{"formula": "AuOCl", "sg": "#148", "xc": "r2SCAN", "cell volume per atom [Å^3/atom]": 19, "observed": "volume = 18.98 Å³/atom (diffraction)"}